Computed values

Pb6CdSe7 (I4/mmm, tetragonal)
functional: ωB97X
remark: doubtful: the k-mesh, or the interpolation on it, may be too coarse
theoretical minimum direct band gap: 7.650 eV

ordered ZnS0.5Te0.5 (11-20) surface (R3m, rhombohedral), 8.1 Å slab
functional: DFT (LDA)
theoretical minimum direct band gap: 1.730 eV

C11H17NSe3 (P1, triclinic)
functional: rVV10
theoretical minimum direct band gap: 2.448 eV

ZnO (F-43m)
functional: QSGW
theoretical minimum direct band gap: 3.842 eV
expt.: band gap 3.27 eV (zinc blende)

C10H8Br2Cl2As2Pt (P-1, triclinic)
functional: DFT (r2SCAN)
theoretical minimum direct band gap: 1.138 eV

Pb2SnZnS4 (P4/mmm, tetragonal)
functional: hybrid DFT (HSE06)
theoretical minimum direct band gap: 0.543 eV
50th-percentile optical transition energy: 3.278 eV

LiCd2AlSe4 (I-4, tetragonal), P = 2 GPa
functional: evGW0@r2SCAN
theoretical minimum direct band gap: 3.279 eV

C4H6Cl10Ge4 (P-1, triclinic)
functional: RS-DDH
theoretical minimum direct band gap: 6.986 eV

Ca4HfPtO8 (P2/m, monoclinic), (010)-plane biaxial strain: -4.5%
functional: r2SCANh
theoretical minimum direct band gap: 2.261 eV
50th-percentile optical transition energy: 9.601 eV

YScIn2N4 (P4mm, tetragonal), -3% axial strain in the [001] direction
functional: hybrid DFT (HSE06)
theoretical minimum direct band gap: 1.764 eV

ordered MgSe0.4Te0.6 (I-4m2, tetragonal), -1.6% axial strain in the [001] direction
functional: optB88-vdW
theoretical minimum direct band gap: 2.217 eV

AlBN2 (R3m), +1.6% uniaxial strain along [0001]
functional: TASK
theoretical minimum direct band gap: 5.218 eV

Mg2ZrPbO6 (R3, rhombohedral), (0001)-plane biaxial strain: +3%
functional: RS-DDH
theoretical minimum direct band gap: 4.100 eV

In2Al4As5Sb (P3m1), at 4 GPa
functional: hybrid DFT (HSE06)
theoretical minimum direct band gap: 1.442 eV

CuAu-ordered CuAlSe2 (P-4m2), -0.8% uniaxial strain along [110]
functional: HSE06+D3
theoretical minimum direct band gap: 2.141 eV
total energy per atom referenced to zero strain: 0.203 meV/atom
axial stress under uniaxial loading (tensile positive): -0.343 GPa
expt.: unstrained CuAlSe2 (I-42d): band gap 2.67 eV (295 K)

Au2Al2Se3Te (C2), at 2 GPa
functional: DFT (PBEsol)
remark: doubtful: it relaxed to a cell whose proportions differ from the given one's by over 8%
theoretical minimum direct band gap: 1.279 eV